crystal  space group  case  functional  remark  calculated energy band gap [eV]  expt.
tetragonal Ti5W4Al  P4/mmm  -  HSE06  -  0.0  -
atokite (Pd3Sn)  -  -  TM  -  0.0  -
Hg2CrTa2S6  C2/m  -  HSE06  -  0.0  -
Mg2BeS3  Cc  +3% shear strain between [010] and [001]  PBEsol0  -  4.9  -
monoclinic TaNb2Te6H3  Cm  -  HSE06+D3(BJ)  -  1.3  -
trigonal NaGeIO6  P312  -  r²SCAN  -  3.3  -
monoclinic InGa5Te3Se3  Cm  uniaxial ε_[010] = +2%, ε⊥ = 0  LDA  -  0.8  -
YPd2Pb2  I4/mmm  -  LAK  doubtful: it relaxed to a cell whose proportions differ from the given one's by over 8%  0.0  -
trigonal AcPdTeO6  P-31c  -  r²SCAN  -  0.7  -
hexagonal LaP  P6_3/mmc  -  r2SCAN+rVV10  -  0.0  -
rhombohedral Al6Ge5  R-3c  -  HSE06  -  0.8  -
rhombohedral B2AsSb  R3m  -  HSE06  -  1.2  -
Zn2Y2Cu2As3P  Cm  -  HSE06  -  0.5  -
trigonal Rh3Zn2Ga  P-3m1  -  r²SCAN  -  0.0  -
Fr2ZnFe(CN)6  Fm-3m  -  r²SCAN  -  4.6  -
GdGaAl22Ge6O48  P1  -  HSE06  -  5.3  -
Mg2PdGa2  C2/m  -  r²SCAN  -  0.0  -
WMnAl  I4mm  -  LAK  -  0.0  -
wurtzite-stannite Cu2CdSiSe4  -  under +4.5% shear between [100] and [001]  HSE06  -  1.6  -
monoclinic Cs3La2ScSe6  C2/m  -  HSE06  -  2.7  -
tetragonal CaCu2O4  I4_1/a  -  r2SCAN+U  -  1.0  -
trigonal La2TeO6  P321  -  HSE06  -  4.7  La2TeO6 (P212121): optical gap = 4.3 eV (roughly, at an unstated temperature, from a diffuse-reflectance Tauc plot, on a powder)
tetragonal BaSr3Pt  I4mm  -  r2SCAN+rVV10  -  0.0  -
triclinic C20H10F8O4  P-1  -  r2SCAN+rVV10  -  2.4  -
tetragonal ScHfTaO6  P4_2nm  +4.5% uniaxial deformation along [100]  PBEsol  -  3.4  -
monoclinic LiSb3O8  P2_1/c  -  HSE06  -  3.1  -
monoclinic CsAuSb2  C2/m  -  HSE06  -  0.0  -
tetragonal RaRu2As2  I4/mmm  -  HSE06  -  0.0  -
trigonal TaZr2SiC4  P3m1  pressure: 4.5 GPa  r²SCAN  -  0.0  -
arsenopyrite-type RuSbTe  -  -  HSE06  -  1.5  band gap = 0.5 eV (thermal gap, from data above 500 K, resistivity vs temperature)
2H-SrNiO3  -  uniaxial ε_[1-100] = +3%, ε⊥ = 0  HISS  -  3.8  -
tetragonal ordered Zr2.5Ti0.5Sn  I4/mmm  -  HSE06  -  0.0  -